Calculated properties

As measured, ZrPbO3 (Amm2) has a volume of 14.36 Å³/atom (diffraction). PBEsol gives ZrPbO3 (Amm2, no. 38) a volume of 14 Å³/atom.
r2SCAN predicts that Sr5Si2N6 (C2/c, no. 15) (evaluated at temperature T = 300 K) has a lattice thermal conductivity of 1.6 W/(m K), an isotopically pure lattice thermal conductivity of 1.6 W/(m K), a lattice thermal conductivity in 100 nm grains of 1.4 W/(m K), a lattice thermal diffusivity of 0.85 mm²/s, an isochoric heat capacity of 1.93 MJ/(m³ K) and a heat capacity weighted anharmonic linewidth percent of frequency of 2.4.
HSE06 gives the point defect Al_Zn in Sn2ZnCdCu4S8 (P-42m, no. 111) a transition level above valence band (+1/0) of 1.12 eV and a transition level below conduction band (+1/0) of 0.01 eV.
r2SCAN gives Mg3Zn2 (P42/mnm) a permittivity at 633 nm (ε1) of -32 and a permittivity at 633 nm (ε2) of 23.